Computed values

When Mg$_{10}$O$_{10}$S in P2 is calculated with a learned potential, harmonic, on a structure that the potential relaxed and DFT didn't, the minimum optical mode frequency at Γ from a machine-learning force field (MLFF, imaginary modes negative) is 36 cm⁻¹, the ω$_{max}$(Γ) (MLIP, no LO-TO splitting) is 751 cm⁻¹, the MLIP-predicted frequency of the softest cell-doubling mode (negative for an unstable mode) is 8 cm⁻¹, the frequency of the most unstable phonon mode with a machine-learned interatomic potential (negative, or 0 if all modes are stable) is 0 cm⁻¹, the highest phonon frequency from a machine-learned interatomic potential is 777 cm⁻¹ and the ⟨ω$_{ph}$⟩ (ML potential) is 403 cm⁻¹.
We ran a learned potential, harmonic, on a structure that the potential relaxed and DFT didn't on SnTeF$_{6}$ in Fdd2 and found that its minimum optical mode frequency at Γ from a machine-learning force field (MLFF, imaginary modes negative) is -54 cm⁻¹, its ω$_{max}$(Γ) (MLIP, no LO-TO splitting) is 681 cm⁻¹, its MLIP-predicted frequency of the softest cell-doubling mode (negative for an unstable mode) is -36 cm⁻¹, its frequency of the most unstable phonon mode with a machine-learned interatomic potential (negative, or 0 if all modes are stable) is -54 cm⁻¹ and its highest phonon frequency from a machine-learned interatomic potential is 688 cm⁻¹.
We ran PET-MAD, harmonic (on a structure that the potential relaxed and DFT didn't) on AuZr$_{3}$H$_{2}$ in P4$_{2}$/mmc (element: H) and found that its minimum optical mode frequency at Γ from a machine-learning force field (MLFF, imaginary modes negative) is 67 cm⁻¹, its ω$_{max}$(Γ) (MLIP, no LO-TO splitting) is 1392 cm⁻¹, its MLIP-predicted frequency of the softest cell-doubling mode (negative for an unstable mode) is 41 cm⁻¹, its frequency of the most unstable phonon mode with a machine-learned interatomic potential (negative, or 0 if all modes are stable) is 0 cm⁻¹, its highest phonon frequency from a machine-learned interatomic potential is 1404 cm⁻¹ and its ⟨ω$_{ph}$⟩ (ML potential) is 461 cm⁻¹.
When KBa2PbH in P4/mmm (element: Ba) is calculated with PET-MAD, harmonic (on a structure that the potential relaxed and DFT didn't), the minimum optical mode frequency at Γ from a machine-learning force field (MLFF, imaginary modes negative) is 34 cm⁻¹, the ω$_{max}$(Γ) (MLIP, no LO-TO splitting) is 844 cm⁻¹, the MLIP-predicted frequency of the softest cell-doubling mode (negative for an unstable mode) is -56 cm⁻¹, the frequency of the most unstable phonon mode with a machine-learned interatomic potential (negative, or 0 if all modes are stable) is -56 cm⁻¹ and the highest phonon frequency from a machine-learned interatomic potential is 891 cm⁻¹.
When Pt$_{3}$BaSb in I4mm (element: Sb) is calculated with a learned potential, harmonic, on a structure that the potential relaxed and DFT didn't, the minimum optical mode frequency at Γ from a machine-learning force field (MLFF, imaginary modes negative) is 42 cm⁻¹, the ω$_{max}$(Γ) (MLIP, no LO-TO splitting) is 217 cm⁻¹, the MLIP-predicted frequency of the softest cell-doubling mode (negative for an unstable mode) is -23 cm⁻¹, the frequency of the most unstable phonon mode with a machine-learned interatomic potential (negative, or 0 if all modes are stable) is -23 cm⁻¹ and the highest phonon frequency from a machine-learned interatomic potential is 222 cm⁻¹.
We ran a learned potential, harmonic, on a structure that the potential relaxed and DFT didn't on ordered K$_{0.5}$Na$_{0.5}$CaBO$_{3}$ in P-6m2 and found that its minimum optical mode frequency at Γ from a machine-learning force field (MLFF, imaginary modes negative) is -126 cm⁻¹, its ω$_{max}$(Γ) (MLIP, no LO-TO splitting) is 1242 cm⁻¹, its MLIP-predicted frequency of the softest cell-doubling mode (negative for an unstable mode) is -124 cm⁻¹, its frequency of the most unstable phonon mode with a machine-learned interatomic potential (negative, or 0 if all modes are stable) is -126 cm⁻¹ and its highest phonon frequency from a machine-learned interatomic potential is 1381 cm⁻¹.
When GaIBr$_{4}$Cl$_{4}$ in C2 is calculated with PET-MAD, harmonic (on a structure that the potential relaxed and DFT didn't), the minimum optical mode frequency at Γ from a machine-learning force field (MLFF, imaginary modes negative) is -29 cm⁻¹, the ω$_{max}$(Γ) (MLIP, no LO-TO splitting) is 437 cm⁻¹, the MLIP-predicted frequency of the softest cell-doubling mode (negative for an unstable mode) is -29 cm⁻¹, the frequency of the most unstable phonon mode with a machine-learned interatomic potential (negative, or 0 if all modes are stable) is -29 cm⁻¹ and the highest phonon frequency from a machine-learned interatomic potential is 439 cm⁻¹.
We ran a learned potential, harmonic, on a structure that the potential relaxed and DFT didn't on ClO$_{2}$F$_{7}$ in C2 and found that its minimum optical mode frequency at Γ from a machine-learning force field (MLFF, imaginary modes negative) is -27 cm⁻¹, its ω$_{max}$(Γ) (MLIP, no LO-TO splitting) is 1307 cm⁻¹, its MLIP-predicted frequency of the softest cell-doubling mode (negative for an unstable mode) is -28 cm⁻¹, its frequency of the most unstable phonon mode with a machine-learned interatomic potential (negative, or 0 if all modes are stable) is -28 cm⁻¹ and its highest phonon frequency from a machine-learned interatomic potential is 1316 cm⁻¹.
When NaTl2 in P6222 is calculated with a learned potential, harmonic, on a structure that the potential relaxed and DFT didn't, the minimum optical mode frequency at Γ from a machine-learning force field (MLFF, imaginary modes negative) is -17 cm⁻¹, the ω$_{max}$(Γ) (MLIP, no LO-TO splitting) is 158 cm⁻¹, the MLIP-predicted frequency of the softest cell-doubling mode (negative for an unstable mode) is -13 cm⁻¹, the frequency of the most unstable phonon mode with a machine-learned interatomic potential (negative, or 0 if all modes are stable) is -17 cm⁻¹ and the highest phonon frequency from a machine-learned interatomic potential is 163 cm⁻¹.
When CeRu3Si2 in P6/mmm is calculated with PET-OMat, harmonic (on a structure that the potential relaxed and DFT didn't), the minimum optical mode frequency at Γ from a machine-learning force field (MLFF, imaginary modes negative) is 34 cm⁻¹, the ω$_{max}$(Γ) (MLIP, no LO-TO splitting) is 429 cm⁻¹, the MLIP-predicted frequency of the softest cell-doubling mode (negative for an unstable mode) is -80 cm⁻¹, the frequency of the most unstable phonon mode with a machine-learned interatomic potential (negative, or 0 if all modes are stable) is -80 cm⁻¹ and the highest phonon frequency from a machine-learned interatomic potential is 453 cm⁻¹.
When LaBa$_{2}$I$_{2}$Br$_{5}$ in P2$_{1}$/m is calculated with a learned potential, harmonic, on a structure that the potential relaxed and DFT didn't, the minimum optical mode frequency at Γ from a machine-learning force field (MLFF, imaginary modes negative) is 11 cm⁻¹, the ω$_{max}$(Γ) (MLIP, no LO-TO splitting) is 157 cm⁻¹, the MLIP-predicted frequency of the softest cell-doubling mode (negative for an unstable mode) is 10 cm⁻¹, the highest phonon frequency from a machine-learned interatomic potential is 165 cm⁻¹, the ⟨ω$_{ph}$⟩ (ML potential) is 91 cm⁻¹ and the E$_{ZP}$ (ML potential) is 16.9 meV/atom.
We ran a learned potential, harmonic, on a structure that the potential relaxed and DFT didn't on KNaAl2B2O7 in P1 and found that its minimum optical mode frequency at Γ from a machine-learning force field (MLFF, imaginary modes negative) is 46 cm⁻¹, its ω$_{max}$(Γ) (MLIP, no LO-TO splitting) is 1329 cm⁻¹, its MLIP-predicted frequency of the softest cell-doubling mode (negative for an unstable mode) is -28 cm⁻¹, its frequency of the most unstable phonon mode with a machine-learned interatomic potential (negative, or 0 if all modes are stable) is -28 cm⁻¹ and its highest phonon frequency from a machine-learned interatomic potential is 1445 cm⁻¹.
When V$_{2}$O$_{5}$ in I-4 is calculated with a learned potential, harmonic, on a structure that the potential relaxed and DFT didn't, the minimum optical mode frequency at Γ from a machine-learning force field (MLFF, imaginary modes negative) is -795 cm⁻¹, the ω$_{max}$(Γ) (MLIP, no LO-TO splitting) is 1036 cm⁻¹, the MLIP-predicted frequency of the softest cell-doubling mode (negative for an unstable mode) is -795 cm⁻¹, the frequency of the most unstable phonon mode with a machine-learned interatomic potential (negative, or 0 if all modes are stable) is -795 cm⁻¹ and the highest phonon frequency from a machine-learned interatomic potential is 1039 cm⁻¹. Experimentally, V2O5 (Pmmn) has a highest zone-centre phonon of 992 cm⁻¹ (Raman spectroscopy).
When Nb$_{3}$AsTe$_{3}$ in P6$_{3}$/m (element: Te) is calculated with a learned potential, harmonic, on a structure that the potential relaxed and DFT didn't, the minimum optical mode frequency at Γ from a machine-learning force field (MLFF, imaginary modes negative) is 58 cm⁻¹, the ω$_{max}$(Γ) (MLIP, no LO-TO splitting) is 265 cm⁻¹, the MLIP-predicted frequency of the softest cell-doubling mode (negative for an unstable mode) is 31 cm⁻¹, the frequency of the most unstable phonon mode with a machine-learned interatomic potential (negative, or 0 if all modes are stable) is 0 cm⁻¹, the highest phonon frequency from a machine-learned interatomic potential is 277 cm⁻¹ and the ⟨ω$_{ph}$⟩ (ML potential) is 163 cm⁻¹.
When MgB$_{2}$N$_{2}$ in R-3m is calculated with a learned potential, harmonic, on a structure that the potential relaxed and DFT didn't, the minimum optical mode frequency at Γ from a machine-learning force field (MLFF, imaginary modes negative) is 340 cm⁻¹, the ω$_{max}$(Γ) (MLIP, no LO-TO splitting) is 1200 cm⁻¹, the MLIP-predicted frequency of the softest cell-doubling mode (negative for an unstable mode) is 210 cm⁻¹, the frequency of the most unstable phonon mode with a machine-learned interatomic potential (negative, or 0 if all modes are stable) is 0 cm⁻¹, the highest phonon frequency from a machine-learned interatomic potential is 1206 cm⁻¹ and the ⟨ω$_{ph}$⟩ (ML potential) is 644 cm⁻¹.
We ran a learned potential, harmonic, on a structure that the potential relaxed and DFT didn't on Ca$_{8}$Si$_{17}$O$_{36}$F$_{12}$ in P2 and found that its minimum optical mode frequency at Γ from a machine-learning force field (MLFF, imaginary modes negative) is 33 cm⁻¹, its ω$_{max}$(Γ) (MLIP, no LO-TO splitting) is 1249 cm⁻¹, its MLIP-predicted frequency of the softest cell-doubling mode (negative for an unstable mode) is 17 cm⁻¹, its frequency of the most unstable phonon mode with a machine-learned interatomic potential (negative, or 0 if all modes are stable) is 0 cm⁻¹, its highest phonon frequency from a machine-learned interatomic potential is 1262 cm⁻¹ and its ⟨ω$_{ph}$⟩ (ML potential) is 483 cm⁻¹.
When WLi$_{2}$O$_{4}$ in Pnma is calculated with a learned potential, harmonic, on a structure that the potential relaxed and DFT didn't, the minimum optical mode frequency at Γ from a machine-learning force field (MLFF, imaginary modes negative) is -94 cm⁻¹, the ω$_{max}$(Γ) (MLIP, no LO-TO splitting) is 927 cm⁻¹, the MLIP-predicted frequency of the softest cell-doubling mode (negative for an unstable mode) is -91 cm⁻¹, the frequency of the most unstable phonon mode with a machine-learned interatomic potential (negative, or 0 if all modes are stable) is -94 cm⁻¹ and the highest phonon frequency from a machine-learned interatomic potential is 927 cm⁻¹.
When ScPb$_{3}$Cl$_{9}$ in R-3 is calculated with a learned potential, harmonic, on a structure that the potential relaxed and DFT didn't, the minimum optical mode frequency at Γ from a machine-learning force field (MLFF, imaginary modes negative) is -14 cm⁻¹, the ω$_{max}$(Γ) (MLIP, no LO-TO splitting) is 316 cm⁻¹, the MLIP-predicted frequency of the softest cell-doubling mode (negative for an unstable mode) is -20 cm⁻¹, the frequency of the most unstable phonon mode with a machine-learned interatomic potential (negative, or 0 if all modes are stable) is -20 cm⁻¹ and the highest phonon frequency from a machine-learned interatomic potential is 357 cm⁻¹.
When Au$_{2}$PdNb in Pmmn (element: Au) is calculated with a learned potential, harmonic, on a structure that the potential relaxed and DFT didn't, the minimum optical mode frequency at Γ from a machine-learning force field (MLFF, imaginary modes negative) is 76 cm⁻¹, the ω$_{max}$(Γ) (MLIP, no LO-TO splitting) is 210 cm⁻¹, the MLIP-predicted frequency of the softest cell-doubling mode (negative for an unstable mode) is 56 cm⁻¹, the frequency of the most unstable phonon mode with a machine-learned interatomic potential (negative, or 0 if all modes are stable) is 0 cm⁻¹, the highest phonon frequency from a machine-learned interatomic potential is 214 cm⁻¹ and the ⟨ω$_{ph}$⟩ (ML potential) is 133 cm⁻¹.
When VNa$_{3}$O$_{4}$ in R3c is calculated with a learned potential, harmonic, on a structure that the potential relaxed and DFT didn't, the minimum optical mode frequency at Γ from a machine-learning force field (MLFF, imaginary modes negative) is 36 cm⁻¹, the ω$_{max}$(Γ) (MLIP, no LO-TO splitting) is 854 cm⁻¹, the MLIP-predicted frequency of the softest cell-doubling mode (negative for an unstable mode) is 59 cm⁻¹, the frequency of the most unstable phonon mode with a machine-learned interatomic potential (negative, or 0 if all modes are stable) is 0 cm⁻¹, the highest phonon frequency from a machine-learned interatomic potential is 915 cm⁻¹ and the ⟨ω$_{ph}$⟩ (ML potential) is 329 cm⁻¹.
We ran a learned potential, harmonic, on a structure that the potential relaxed and DFT didn't on CaPtBe in P213 (at: X) and found that its minimum optical mode frequency at Γ from a machine-learning force field (MLFF, imaginary modes negative) is 11 cm⁻¹, its ω$_{max}$(Γ) (MLIP, no LO-TO splitting) is 539 cm⁻¹, its MLIP-predicted frequency of the softest cell-doubling mode (negative for an unstable mode) is -35 cm⁻¹, its frequency of the most unstable phonon mode with a machine-learned interatomic potential (negative, or 0 if all modes are stable) is -35 cm⁻¹, its highest phonon frequency from a machine-learned interatomic potential is 542 cm⁻¹ and its machine-learned force field (MLFF) lowest vibrational frequency ω$_{min}$ at the X point of the Brillouin zone (imaginary values given as negative) is -35 cm⁻¹.
We ran PET-MAD, harmonic (on a structure that the potential relaxed and DFT didn't) on LaPd3Pt2 in P6/mmm (element: La) and found that its minimum optical mode frequency at Γ from a machine-learning force field (MLFF, imaginary modes negative) is 47 cm⁻¹, its ω$_{max}$(Γ) (MLIP, no LO-TO splitting) is 254 cm⁻¹, its MLIP-predicted frequency of the softest cell-doubling mode (negative for an unstable mode) is 7 cm⁻¹, its frequency of the most unstable phonon mode with a machine-learned interatomic potential (negative, or 0 if all modes are stable) is 0 cm⁻¹, its highest phonon frequency from a machine-learned interatomic potential is 264 cm⁻¹ and its ⟨ω$_{ph}$⟩ (ML potential) is 116 cm⁻¹.
When SnTiTe in P4/nmm is calculated with a learned potential, harmonic, on a structure that the potential relaxed and DFT didn't, the minimum optical mode frequency at Γ from a machine-learning force field (MLFF, imaginary modes negative) is 72 cm⁻¹, the ω$_{max}$(Γ) (MLIP, no LO-TO splitting) is 262 cm⁻¹, the MLIP-predicted frequency of the softest cell-doubling mode (negative for an unstable mode) is 46 cm⁻¹, the frequency of the most unstable phonon mode with a machine-learned interatomic potential (negative, or 0 if all modes are stable) is 0 cm⁻¹, the highest phonon frequency from a machine-learned interatomic potential is 262 cm⁻¹ and the ⟨ω$_{ph}$⟩ (ML potential) is 145 cm⁻¹.
We ran PET-MAD, harmonic (on a structure that the potential relaxed and DFT didn't) on PdLi$_{3}$Ge in P6$_{3}$mc and found that its minimum optical mode frequency at Γ from a machine-learning force field (MLFF, imaginary modes negative) is 27 cm⁻¹, its ω$_{max}$(Γ) (MLIP, no LO-TO splitting) is 480 cm⁻¹, its MLIP-predicted frequency of the softest cell-doubling mode (negative for an unstable mode) is 17 cm⁻¹, its frequency of the most unstable phonon mode with a machine-learned interatomic potential (negative, or 0 if all modes are stable) is 0 cm⁻¹, its highest phonon frequency from a machine-learned interatomic potential is 489 cm⁻¹ and its ⟨ω$_{ph}$⟩ (ML potential) is 235 cm⁻¹.
When CrMn$_{2}$F$_{6}$ in P4$_{2}$/mnm is calculated with a learned potential, harmonic, on a structure that the potential relaxed and DFT didn't, the minimum optical mode frequency at Γ from a machine-learning force field (MLFF, imaginary modes negative) is -318 cm⁻¹, the ω$_{max}$(Γ) (MLIP, no LO-TO splitting) is 486 cm⁻¹, the MLIP-predicted frequency of the softest cell-doubling mode (negative for an unstable mode) is -317 cm⁻¹, the frequency of the most unstable phonon mode with a machine-learned interatomic potential (negative, or 0 if all modes are stable) is -318 cm⁻¹ and the highest phonon frequency from a machine-learned interatomic potential is 488 cm⁻¹.
We ran PET-MAD, harmonic (on a structure that the potential relaxed and DFT didn't) on AgCuIn2I4 in I-42m (element: Cu) and found that its minimum optical mode frequency at Γ from a machine-learning force field (MLFF, imaginary modes negative) is 8 cm⁻¹, its ω$_{max}$(Γ) (MLIP, no LO-TO splitting) is 138 cm⁻¹, its MLIP-predicted frequency of the softest cell-doubling mode (negative for an unstable mode) is 6 cm⁻¹, its frequency of the most unstable phonon mode with a machine-learned interatomic potential (negative, or 0 if all modes are stable) is 0 cm⁻¹, its highest phonon frequency from a machine-learned interatomic potential is 138 cm⁻¹ and its ⟨ω$_{ph}$⟩ (ML potential) is 62 cm⁻¹.
When CuZr$_{2}$ in I4/mcm is calculated with a learned potential, harmonic, on a structure that the potential relaxed and DFT didn't, the minimum optical mode frequency at Γ from a machine-learning force field (MLFF, imaginary modes negative) is 89 cm⁻¹, the ω$_{max}$(Γ) (MLIP, no LO-TO splitting) is 240 cm⁻¹, the MLIP-predicted frequency of the softest cell-doubling mode (negative for an unstable mode) is 49 cm⁻¹, the frequency of the most unstable phonon mode with a machine-learned interatomic potential (negative, or 0 if all modes are stable) is 0 cm⁻¹, the highest phonon frequency from a machine-learned interatomic potential is 240 cm⁻¹ and the ⟨ω$_{ph}$⟩ (ML potential) is 139 cm⁻¹.
When TaGeB in Cmcm (element: Ge) is calculated with PET-OMAD, harmonic (on a structure that the potential relaxed and DFT didn't), the minimum optical mode frequency at Γ from a machine-learning force field (MLFF, imaginary modes negative) is 126 cm⁻¹, the ω$_{max}$(Γ) (MLIP, no LO-TO splitting) is 761 cm⁻¹, the MLIP-predicted frequency of the softest cell-doubling mode (negative for an unstable mode) is 71 cm⁻¹, the frequency of the most unstable phonon mode with a machine-learned interatomic potential (negative, or 0 if all modes are stable) is 0 cm⁻¹, the highest phonon frequency from a machine-learned interatomic potential is 765 cm⁻¹ and the ⟨ω$_{ph}$⟩ (ML potential) is 286 cm⁻¹.
When Ga$_{3}$PdGd$_{6}$ in Immm is calculated with a learned potential, harmonic, on a structure that the potential relaxed and DFT didn't, the minimum optical mode frequency at Γ from a machine-learning force field (MLFF, imaginary modes negative) is 37 cm⁻¹, the ω$_{max}$(Γ) (MLIP, no LO-TO splitting) is 188 cm⁻¹, the MLIP-predicted frequency of the softest cell-doubling mode (negative for an unstable mode) is 18 cm⁻¹, the frequency of the most unstable phonon mode with a machine-learned interatomic potential (negative, or 0 if all modes are stable) is 0 cm⁻¹, the highest phonon frequency from a machine-learned interatomic potential is 189 cm⁻¹ and the ⟨ω$_{ph}$⟩ (ML potential) is 97 cm⁻¹.
When AcOI in P4/nmm is calculated with PET-MAD, harmonic, on a structure that the potential relaxed and DFT didn't, the minimum optical mode frequency at Γ from a machine-learning force field (MLFF, imaginary modes negative) is 64 cm⁻¹, the ω$_{max}$(Γ) (MLIP, no LO-TO splitting) is 398 cm⁻¹, the MLIP-predicted frequency of the softest cell-doubling mode (negative for an unstable mode) is 18 cm⁻¹, the frequency of the most unstable phonon mode with a machine-learned interatomic potential (negative, or 0 if all modes are stable) is 0 cm⁻¹, the highest phonon frequency from a machine-learned interatomic potential is 446 cm⁻¹ and the ⟨ω$_{ph}$⟩ (ML potential) is 169 cm⁻¹.
When HgCa$_{2}$Sr in Cmcm is calculated with a learned potential, harmonic, on a structure that the potential relaxed and DFT didn't, the minimum optical mode frequency at Γ from a machine-learning force field (MLFF, imaginary modes negative) is 40 cm⁻¹, the ω$_{max}$(Γ) (MLIP, no LO-TO splitting) is 165 cm⁻¹, the MLIP-predicted frequency of the softest cell-doubling mode (negative for an unstable mode) is 24 cm⁻¹, the frequency of the most unstable phonon mode with a machine-learned interatomic potential (negative, or 0 if all modes are stable) is 0 cm⁻¹, the highest phonon frequency from a machine-learned interatomic potential is 165 cm⁻¹ and the ⟨ω$_{ph}$⟩ (ML potential) is 96 cm⁻¹.
We ran a learned potential, harmonic, on a structure that the potential relaxed and DFT didn't on ordered CsSn$_{0.5}$Ge$_{0.5}$Br$_{3}$ in P2$_{1}$/m and found that its minimum optical mode frequency at Γ from a machine-learning force field (MLFF, imaginary modes negative) is 19 cm⁻¹, its ω$_{max}$(Γ) (MLIP, no LO-TO splitting) is 219 cm⁻¹, its MLIP-predicted frequency of the softest cell-doubling mode (negative for an unstable mode) is 11 cm⁻¹, its frequency of the most unstable phonon mode with a machine-learned interatomic potential (negative, or 0 if all modes are stable) is 0 cm⁻¹, its highest phonon frequency from a machine-learned interatomic potential is 226 cm⁻¹ and its ⟨ω$_{ph}$⟩ (ML potential) is 84 cm⁻¹.